compound & symmetry & system & measured & functional & result \\
\hline
φ-AgIn$_{2}$ & - & - & - & GGA-PBEsol & resistivity from phonons at 300 K (in the basal plane) 9.646 μΩ cm; resistivity from phonons at 300 K (along c) 10.94 μΩ cm; electron-phonon coupling constant λ 0.613; electrons' mean free path at 300 K 9.868 nm \\
Li$_{4}$Mo$_{5}$O$_{10}$ & C2, no. 5 & - & - & r2SCAN+U & density 5.41 g/cm³; energy above competing phases 50 meV/atom \\
Sr$_{3}$Ni & Pnma, no. 62 & - & - & r2SCAN meta-GGA & largest atomic moment 0.41 μB; magnetisation 0.00 T; size of the spin polarisation at Fermi level 0.0 % \\
CaTiOF$_{4}$ & Pc, no. 7 & - & - & r2SCAN meta-GGA & net magnetic moment 0.00 μB/atom \\
L12 LaSn3 & Pm-3m & - & volume = 27.17 Å³/atom (diffraction) & DFT-LDA & volume 25.7 Å³/atom \\
InB2N2Sb & Cm & - & - & PET-OMAD-S (machine-learned potential) & formation energy 0.12 eV/atom \\
ordered KCd$_{0.5}$Zn$_{0.5}$Sb & Pmma, no. 51 & - & - & r2SCAN+rVV10 & formation energy -0.49 eV/atom \\
Zr$_{3}$Co$_{5}$CuSn$_{3}$ & P3m1, no. 156 & double counting: fixed, kelvin: 600 & - & PBEsol+DMFT at 600 K with a fixed double counting, paramagnetic & paramagnet's gap by DMFT 0.0 eV; mass enhancement by DMFT 2.2; electronic heat capacity coefficient γ by DMFT, per formula unit 73.7 mJ/(mol K²); paramagnet's largest lasting local moment along one axis by DMFT 0.7 μB; largest instantaneous local moment along one axis by DMFT 1.50 μB \\
Cu$_{3}$Mg$_{5}$O$_{8}$ & Pccm, no. 49 & - & - & r2SCAN meta-GGA & net magnetic moment 0.00 μB/atom \\
Sr$_{2}$GaGe & Amm2, no. 38 & - & - & anisotropic Eliashberg theory in PBEsol & superconducting temperature by anisotropic Eliashberg theory 0.0 K \\
ordered Mg$_{0.5}$Zn$_{0.5}$O & P4/mmm, no. 123 & +3% biaxial strain in the (001) plane & - & rigid-ion Morse (force field) & energy relative to the unstrained cell 15.11 meV/atom; mean in-plane stress, positive in tension 8.000 GPa \\
Li2HfN2 & P63mc & - & - & r2SCAN meta-GGA & density 7.20 g/cm³; cohesive energy 5.00 eV/atom \\